DFT results

crystal & space group & theory & atomic volume [Å^3/atom] & expt. \\
\hline
triclinic C8H22Al2F2N2O8P2 & No. 2 & r2SCAN+rVV10 & 9.2 & volume 9.65 Å³/atom (293 K, diffraction) \\